{"formula": "FeSe2 (Pnnm, Z = 2, 148 K, diffraction)", "source": "experimental", "volume of the conventional unit cell": "99.05 Å³, or 16.51 Å³ per atom"}
{"formula": "Mo5PB2 (tetragonal Cr5B3 type, I4/mcm, 32 atoms per cell, 300 K, powder XRD)", "source": "experimental", "volume of the conventional unit cell": "395.2 Å³, or 12.35 Å³ per atom"}
{"formula": "CuBe (CsCl type, Pm-3m, Z = 1)", "source": "experimental", "volume of the conventional unit cell": "19.79 Å³, or 9.90 Å³ per atom"}
{"formula": "C6H15O2N4Cl (P1, 56 atoms per cell, 293 K, diffraction)", "source": "experimental", "volume of the conventional unit cell": "486.4 Å³, or 8.69 Å³ per atom"}
{"formula": "CrHg5O6 (C2/c, 48 atoms per cell, diffraction)", "source": "experimental", "volume of the conventional unit cell": "859.8 Å³, or 17.91 Å³ per atom"}
{"formula": "LiAlH4 (P21/c, 24 atoms per cell, diffraction)", "source": "experimental", "volume of the conventional unit cell": "275.2 Å³, or 11.47 Å³ per atom"}
{"formula": "TlIn5Se7 (P21/m, Z = 2, diffraction)", "source": "experimental", "volume of the conventional unit cell": "670.9 Å³, or 25.80 Å³ per atom"}
{"formula": "C4H9O5N9 (P-1, Z = 2, 150 K, diffraction)", "source": "experimental", "volume of the conventional unit cell": "493.4 Å³, or 9.14 Å³ per atom"}